Formula & Symmetry & Case & Functional & Remark & Result \\
\hline
ZnSe2C2O6F6 & R-3 & - & HSE06+D3(BJ) & - & hole conductivity effective mass (directional harmonic mean) 2.617 mₑ; Hill shear modulus 8.19 GPa; modulus of elasticity (Hill average) 20.26 GPa; C$_{11}$ 34.54 GPa; C$_{12}$ 5.24 GPa; C$_{13}$ 4.89 GPa \\
La4Au3O4Cl & Amm2 & - & DFT (r2SCAN) & - & electron density-of-states effective mass 2.2 mₑ; 300 K effective density of conduction-band states N$_C$ 8.4e+19 cm⁻³; energy distance from the lowest conduction band to the next 0.04 eV; m$_h$ 1.5 mₑ; valence-band density-of-states effective mass 3.2 mₑ; valence band effective density of states N$_v$ at room temperature 1.5e+20 cm⁻³ \\
C$_2$H$_6$CuISe & #14 & - & r²SCAN+rVV10 & - & energy above the ground-state hull 60 meV/atom; cohesion energy 3.59 eV atom⁻¹; crystal density 3.43 g/cm³; ΔE$_f$ with SOC -0.159 eV atom⁻¹ \\
NaNdFeWO$_6$ & #4 & - & r²SCAN+U & - & total magnetic moment without the 4f contribution 0.00 μB per formula unit \\
Ag2Cu7 & Immm & (110) surface, 8.4 Å film & DFT (PBEsol) & - & D(E) averaged from about 0.2 eV below to about 0.2 eV above E$_F$ 0.307 states/eV per atom \\
Ag$_3$(NO$_3$)$_2$(N$_3$) & #36 & - & DFT (r2SCAN) & - & second-order elastic constant C$_{11}$ 71.5 GPa; second-order elastic constant C$_{12}$ 25.4 GPa; second-order elastic constant C$_{13}$ 39.0 GPa; second-order elastic constant C$_{22}$ 33.2 GPa; second-order elastic constant C$_{23}$ 36.4 GPa; second-order elastic constant C$_{33}$ 76.8 GPa \\
C$_5$P$_4$ & #161 & - & r²SCAN+D3(BJ) & without LO-TO splitting & highest Γ-point phonon frequency 1557 cm⁻¹ \\
Al$_7$As$_3$Sb$_4$ & #160 & - & DFT (PBEsol) & - & lowest zone-centre optic mode frequency (negative when imaginary) 31.27 cm⁻¹; Tr(κ$_L$)/3 at room temperature 22.89 W/m·K; lattice contribution to the thermal conductivity normal to the c axis at room temperature 26.57 W/m·K; κ$_L$ along the c axis at room temperature 15.52 W/m·K; Tr(κ$_L$)/3 at room temperature with zero isotopic mass variance 23.11 W/m·K \\
Sc$_3$SnB & #221 & - & r²SCAN+rVV10 & - & shear modulus 76 GPa; Young's modulus of elasticity 178 GPa \\
Sc2OSe2 & C2/m & at 600 K & DFT (r2SCAN) & - & upper cut-off frequency enclosing 50% of the integrated spectral thermal conductivity κ(ω) 60 cm⁻¹; upper cut-off frequency enclosing 90% of the integrated spectral thermal conductivity κ(ω) 171 cm⁻¹ \\
FrGaP & Immm & - & r²SCAN+rVV10 & - & Ga 4s partial density of states at the Fermi level per eV per Ga atom 0.012; Ga 4p partial density of states at the Fermi level per eV per Ga atom 0.42; P 3p partial density of states at the Fermi level per eV per P atom 0.29 \\
ilmenite-type magnesium metastannate & - & - & a hybrid's calculation of manganese's light (HSE06 ΔSCF on r²SCAN+U's structure, scaled to measurement) & - & photon energy of Mn(II) emission 1.94 eV \\
Ag$_4$(SO$_4$)Te & #198 & - & DFT (r2SCAN) & - & electron Fröhlich parameter α$_e$ 1.06; electron polaron binding energy 26 meV; electron polaron effective mass 0.41 mₑ; mean polar LO phonon energy 24 meV \\
Ba$_3$Ta$_6$Si$_4$O$_{26}$ & #189 & - & DFT (r2SCAN) & - & electron effective mass 1.20 mₑ \\
Ba$_3$MgPtO$_6$ & #167 & - & DFT (r2SCAN) & - & electric field gradient (EFG) V$_{zz}$ at barium nuclei 11.5 ×10²¹ V/m²; asymmetry parameter of the electric field gradient at Ba 0.32; abs(C$_Q$) for Ba 65.8 MHz; Ba NQR frequency ν$_{NQR}$ (highest line) 33.5 MHz; electric field gradient (EFG) V$_{zz}$ at magnesium nuclei -1.30 ×10²¹ V/m²; asymmetry parameter of the electric field gradient at Mg 0.00 \\
Mn$_2$CoB & #12 & - & DFT (r2SCAN) & - & bulk modulus 135 GPa \\
Zn$_{0.875}$Cu$_{0.125}$WO$_4$ & #13 & randomly substituted solid solution & DFT (r2SCAN) & - & mean magnitude of m$_s$(Cu) inside atomic spheres 0.70 μB \\
C$_{12}$H$_{19}$Cl$_3$N$_2$O & #1 & - & r²SCAN+rVV10 & - & nearest-neighbour bond length d(H–Cl) 2.08 Å \\
Zn$_2$P$_2$S$_6$ (zinc phosphorus trisulfide) & #12 & 300 K & r²SCAN+rVV10 & - & 3rd-order/2nd-order force ratio in percent for thermal displacements with classical statistics 15; four-phonon percentage of the total scattering rate of heat-carrying phonons 14; percentage contribution of tunneling to thermal conductivity 14 \\
CoNi$_4$Ru & #12 & - & DFT (r2SCAN) & - & second-order elastic constant C$_{11}$ 369 GPa; second-order elastic constant C$_{12}$ 175 GPa; second-order elastic constant C$_{13}$ 124 GPa; second-order elastic constant C$_{22}$ 317 GPa; second-order elastic constant C$_{23}$ 175 GPa; second-order elastic constant C$_{33}$ 371 GPa \\
LaPdZn$_6$ & #123 & - & DFT (r2SCAN) & - & absorption cross section per particle volume (C$_{abs}$/V) for a small sphere immersed in water, 400 to 700 nm 19 μm²/μm³; absorption cross section per particle volume (C$_{abs}$/V) for a small sphere immersed in water, 700 to 1350 nm 3.1 μm²/μm³ \\
ZnAlGeAs$_3$ & #8 & - & hybrid DFT (HSE06) & - & calculated band-gap energy 0.76 eV \\
V3O5F & Amm2 & - & r²SCAN+U & - & enthalpy of formation -2.60 eV atom⁻¹ \\
TiMoSi$_4$C$_6$ & #25 & - & DFT (r2SCAN) & - & lowest zone-centre optic mode frequency (negative when imaginary) 100.8 cm⁻¹ \\
Ba2Au6SnSi & R-3m & - & DFT (r2SCAN) & - & unscreened Drude plasma frequency ħω_p 4.24 eV; smallest eigenvalue of the unscreened plasma frequency tensor 4.08 eV; ħω of the lowest plasmon 10.44 eV; plasmonic figure of merit −ε′/ε″ at 633 nm 0.40; opaque-surface solar absorptance α$_{sol}$ 38 %; visible light transmittance of a 10 nm film 32 % \\
RbCaF$_3$(110)/YScO$_3$(100) heterostructure & - & - & r²SCAN+rVV10 with HSE06 band edges & - & valence band offset of RbCaF$_3$ with respect to YScO$_3$ -3.31 eV; conduction band offset of RbCaF$_3$ with respect to YScO$_3$ -0.898 eV \\
TiAsSe$_4$ & #10 & fixed TiAsS$_4$ cell & WC & - & D(E) averaged from about 0.2 eV below to about 0.2 eV above E$_F$ 0.418 states/eV per atom \\
Pbam PbZrO3(001), distorted by relaxation, on Fm-3m Pd(100) & - & - & r²SCAN+rVV10 & this method missed its lab check & ion-clamped dielectric constant of the film perpendicular to its plane 5.73 \\
silicon-I & - & Ni interstitial next to substitutional Se (Ni$_\text{i}$–Se$_\text{Si}$) & DFT (r2SCAN) & - & binding energy of the complex for Se$_\text{Si}^{••}$ + Ni$_\text{i}^{×}$ -> (Se$_\text{Si}$-Ni$_\text{i}$)$^{••}$ (positive if bound) -0.05 eV; binding energy of the complex for Se$_\text{Si}^{•}$ + Ni$_\text{i}^{×}$ -> (Se$_\text{Si}$-Ni$_\text{i}$)$^{•}$ (positive if bound) 0.03 eV; binding energy of the complex for Se$_\text{Si}^{×}$ + Ni$_\text{i}^{×}$ -> (Se$_\text{Si}$-Ni$_\text{i}$)$^{×}$ (positive if bound) 0.18 eV \\
ZrPdSb(001) surface & #62 & 4.0 Å thick film & hybrid DFT (HSE06) & doubtful: it includes the strain energy of another functional's geometry & specific surface energy 1.57 J/m2 \\
ScZnAg$_2$ & #99 & - & DFT (PBEsol) & - & volume per atom 17.2 Å3/atom \\
Be$_4$CdS$_5$ & #156 & - & SevenNet-0 (machine-learned potential) & - & C$_{44}$ 26.02 GPa; polycrystalline Poisson's ratio ν (Hill average) 0.300; longitudinal wave velocity of the polycrystalline aggregate 6.243 km s⁻¹; transverse acoustic velocity v$_T$ in polycrystalline form 3.336 km s⁻¹; elastic Debye temperature θ$_D$ 436.9 K \\